formula, space group, system, theory, remark, result, measured
GaFeSi, "F-43m, no. 216", on the lattice of FeGaGe, HSE06, "doubtful: the cells may be in different spin or electronic states, so their differences needn't come from the stated change", net spin moment 0.7 μ_B/atom, -
GaRuSc, "P-62m, no. 189", -, r2SCAN, -, worst-axis resistivity scaling figure of merit ρ_0 × λ 36.6 ×10⁻¹⁶ Ω m², -
Al₅CuSe₈, "P-42m, no. 111", at 300 K, r2SCAN, -, frequency at which the normalised accumulated lattice thermal conductivity reaches 50% 36 cm^-1; frequency at which the normalised accumulated lattice thermal conductivity reaches 90% 99 cm^-1, -
LaRhGa, P4/nmm, -, r2SCAN, -, density of states at the Fermi level 0.81 per eV per atom, -
MnNiF₆, "R-3, no. 148", -, r2SCAN+U, -, rigidity modulus 39.6 GPa; tensile modulus 89.5 GPa; Poisson's ratio 0.13; crystal density 4.12 g/cm³; bulk modulus −V(∂P/∂V) 35.5 GPa; universal anisotropic index 2.7, -
ZnLi₂H₄, "Pnma, no. 62", -, r2SCAN, -, energy above hull (E_hull) 0.0 meV atom⁻¹; energy of cohesion 2.28 eV per atom; crystal density 2.08 g/cm³, -
NH6AsO4, I-42d, -, r2SCAN, -, Kurtz–Perry effective second-harmonic generation coefficient d_KP 0.59 pm/V; d_max for E(2ω) ∥ E(ω) 0.81 pm/V; Miller's rule coefficient Δ 0.188 pm/V, -
Cu4InB6Se6, R-3, -, r2SCANh, -, net spin moment 0.0 μ_B/atom, -
CO₂, "P4₂/mnm, no. 136", -, SevenNet-0+D3(BJ) (machine-learned potential), without LO-TO splitting, highest-frequency Γ mode without LO–TO splitting 2311 cm^-1, "CO2 (alpha-CO2 (cubic), Pa-3): highest zone-centre phonon = 2344 cm⁻¹ (film, 65 K, infrared transmission spectroscopy)"
SnAlAu₄Cu₂, "R-3m, no. 166", -, r2SCAN, -, Drude plasma energy ħΩ_p 7.47 eV; root-mean-square Fermi velocity 11.9 ×10⁵ m/s; ρ_0 × λ 10.8 ×10⁻¹⁶ Ω m²; min. plasma freq. 7.44 eV; largest principal plasma frequency 7.52 eV; electrical resistivity times electron mean free path (ρ·λ) for transport along the best axis 10.7 ×10⁻¹⁶ Ω m², -
I₃Cl, "Cmc2₁, no. 36", -, r2SCAN, -, "E_g (r2SCAN, no SOC) 1.28 eV", -
Sn₂Ga₄FeSc₂, "I4/mmm, no. 139", -, r2SCAN, -, a-axis lattice constant 4.221 Å; c 19.07 Å; crystal density 6.471 g/cm³; average nearest-neighbour interatomic distance 2.651 Å; distance from gallium to the closest atom in its first coordination shell 2.453 Å; longest Ga bond length in the first coordination shell 3.037 Å, -
Ga₂FeSc, "Pnma, no. 62", -, r2SCAN, -, saturation magnetisation μ_0M_s 0.43 T; spin polarization at the Fermi level -29 %, -
Au₂Ag₃Sc₄, "P-3m1, no. 164", -, r2SCAN, -, B_0 93 GPa, -
SnRb₂O₂S, "Cmcm, no. 63", -, r2SCAN, -, volume per atom 23 A^3/atom, -
Ag3FeBr2F6, C2, -, r2SCAN+U, -, F 2p orbital occupancy per atom 5.7; F 2p-band center vs. E_F (occupied states) -3.40 eV, -